Crystal; Symmetry; Case; Functional; Remark; Result; measured
Au2TaMg; P4/mmm, no. 123; -; HSE06; -; "near-Fermi-level density of states (DOS, window half-width ≈ 0.2 eV) 0.467 states/eV per atom; average vF 7.680 10⁵ m/s"; -
β-AlGaO3/β-Al0.25Ga1.75O3 on β-Al1.5In0.25Ga0.25O3(010); -; -; a dielectric-dependent hybrid+SOC; -; "CBO (β-Al0.25Ga1.75O3 − β-AlGaO3) -0.877 eV; calculated band gap Eg of β-AlGaO3 6.339 eV; calculated band gap Eg of β-Al0.25Ga1.75O3 5.416 eV"; -
ZnMgTe2; I-42d, no. 122; -; HSE06; -; V/N 31 Å³/atom; -
FeSmSi; P4/nmm, no. 129; -; r²SCAN; 4f levels left out; calculated E_gap 0.0 eV; -
GaAu2Se3; Cc, no. 9; -; PBEsol; -; formation enthalpy -0.2 eV/atom; -
ZnFe2O4; R3m; -; r2SCAN+U; -; V/N 11 Å³/atom; ZnFe2O4 (Fd-3m): volume 10.74 Å³/atom (diffraction)
Y4In2O; P21/m; neutral In vacancy, site 2e at 0.69 0.25 0.03, In-rich; r²SCAN; -; "formation energy before relaxation 2.60 eV; ΔM_net 1.8 μB"; -
Ga2ZnAg; C2/c, no. 15; -; r²SCAN; -; "hyperbolic bandwidth 0.00 eV; mean imaginary part of the interband dielectric function from 800 to 2500 nm 73"; -
Zr2Co2Pt; P4/mbm; -; r²SCAN; -; "elastic modulus c11 237 GPa; elastic modulus c12 121 GPa; elastic modulus c13 133 GPa; elastic modulus c33 206 GPa; elastic modulus c44 76.9 GPa; elastic modulus c66 67.5 GPa"; -
FeRh2Sb(001) surface; I4/mmm, no. 139; top layer half a layer of FeSb, then 2 Rh; r²SCAN; -; vacuum work function 4.3 eV; -
CuPt-type Ga2AsSb; -; biaxially strained by -1.5% in the (0001) plane; PET-MAD-S 1.6 (machine-learned potential); -; "strain energy per atom 4.649 meV atom⁻¹; avg. in-plane stress (+ = tension) -1.968 GPa"; -
Sn9La2Ca; P4/mmm, no. 123; -; r²SCAN; -; "elastic modulus c11 81.8 GPa; elastic modulus c12 42.3 GPa; elastic modulus c13 44.1 GPa; elastic modulus c33 79.1 GPa; elastic modulus c44 32.3 GPa; elastic modulus c66 33.8 GPa"; -
Ga4Pd3Zr2; Cmce, no. 64; -; r²SCAN; -; "plasma frequency ωp 2.98 eV; Fermi-surface rms average of vF 3.09 ×10⁵ m/s; resistivity–mean free path product (ρλ) 19.9 ×10⁻¹⁶ Ω m²; ħω_p,min 2.65 eV; max. plasma freq. 3.46 eV; ρ × λ (best axis) 16.7 ×10⁻¹⁶ Ω m²"; -
AgLaOSe; P4/nmm, no. 129; -2% strain applied along the [001] axis; vdW-DF2; "doubtful: the cell isn't fully relaxed; without LO-TO splitting"; ω_max(Γ) 400 cm^-1; -
Pd4Sr5; C2/m, no. 12; -; r²SCAN; -; "shortest Pd–Pd bond length 2.80 angstrom; nearest-neighbour Sr–Pd distance 3.10 angstrom"; -
CuPdCa2; P2_1/m, no. 11; -; r²SCAN; -; "real part of the dielectric function at 633 nm -8.8; imaginary permittivity ε″ at 633 nm 14"; -
AlGa2Pd5Ca2; P4/mbm, no. 127; -; r²SCAN; -; "interband imaginary permittivity ε″ at 3 eV 5.5; interband imaginary permittivity ε″ at 5 eV 6.2"; -
Eu2Cu(SO4)2(TeO3)2; P-1; -; r2SCAN+U; -; V/N 14 Å³/atom; volume 13.73 Å³/atom (298 K, diffraction)
YbCl2; Pbca, no. 61; -; r²SCAN; -; "average QTAIM charge of Yb 1.62 e; average QTAIM charge of Cl -0.81 e"; -
Rh2Ba2GeSi; P4mm, no. 99; -; r2SCAN+rVV10; -; "interband imaginary permittivity ε″ at 0.5 eV 15; interband imaginary permittivity ε″ at 0.75 eV 22; interband imaginary permittivity ε″ at 1 eV 27; interband imaginary permittivity ε″ at 1.25 eV 23; interband imaginary permittivity ε″ at 1.5 eV 18; interband imaginary permittivity ε″ at 2 eV 9.5"; -
ZnCd2SSe2; Imm2, no. 44; -; MACE-MPA-0 (machine-learned potential); -; wavenumber of the lowest-lying optical phonon at the Brillouin zone centre (negative if imaginary) 43.48 cm^-1; -
C2H16N4O18P2U2; P-1; (01-1) surface, ending in O over OHN, from the bulk band edges; HSE06; -; surface ionization energy 8.8 eV; -
TaSe2; R-3m; -2.25% uniaxial strain along [11-20], other dimensions held; r2SCAN+D3(BJ); without LO-TO splitting; ω_max(Γ) 274 cm^-1; -
Ni5Fe4; I4/mmm, no. 139; -; r2SCAN+rVV10; -; formation enthalpy -0.1 eV/atom; -
amorphous Hf53W28Ge12Ti7 oxide; -; -; r2SCAN+rVV10; "a learned potential made the glass; the cells have voids"; "harmonic cV at 500 K 0.369 J/(g K); harmonic cV at 600 K 0.383 J/(g K)"; -
Ti2MnZnO6; R3, no. 146; start: HSE06; G0W0@HSE06; -; "QP energy gap Eg from HSE06-based G0W0 4.11 eV; spin-conserving Eg^dir (G0W0/HSE06) 4.11 eV; exchange splitting of the conduction band minimum from G0W0 on top of HSE06 0.00 eV; splitting between majority- and minority-spin valence band edges in HSE06-based G0W0 0.00 eV"; -
MoMnLaCaO6; Pc, no. 7; -; r2SCAN+U; -; "energy above the convex hull 13 meV atom⁻¹; volumetric mass density 5.61 g/cm^3"; -
Fe2Si; P-3m1, no. 164; biaxially strained by -0.5% in the (0001) plane; r²SCAN; -; total magnetic moment per atom 0.7 μB/atom; -
two-layer pseudowollastonite (CaSiO3); -; silicon-site platinum (site 1 of 2), 1 in every 6 substituted; r2SCAN+rVV10; -; "net spin magnetisation per cell 2 μB; largest atomic spin magnetic moment 0.630 μB"; -
PbThTe3; Fddd; temperature: 600, bands: hse06, carriers: holes, doping: 19; AMSET without the carriers' screening of phonons (r2SCAN's bands fitted to HSE06's, with spin-orbit coupling); -; "p-type carrier mobility at 600 K computed with AMSET 2 cm²/Vs; hole mobility μh at 600 K along the second-highest-mobility axis (AMSET) 1 cm²/Vs; relative contribution of polar optical phonons to hole scattering in the pure crystal at 600 K 98 %; inverse hole lifetime due to polar phonons in the impurity-free crystal at 600 K 453.8 per ps; hole mobility at p = 10¹⁹ cm⁻³ and 600 K (AMSET) 1 cm²/Vs; AMSET electrical conductivity at 600 K for a hole concentration of 10¹⁹ cm⁻³ 2 S/cm"; -
Al2ZnPt2RhZr3; Amm2, no. 38; -; r²SCAN; -; "shear modulus of elasticity 53.5 GPa; Young's modulus 145 GPa; Poisson's ratio (μ) 0.35; volumetric mass density 9.37 g/cm^3; bulk modulus B 161 GPa; Ranganathan–Ostoja-Starzewski anisotropy index 1.3"; -
Ti2V3Se7Te3; P3m1, no. 156; -; r2SCAN+rVV10; -; calculated E_gap 0.0 eV; -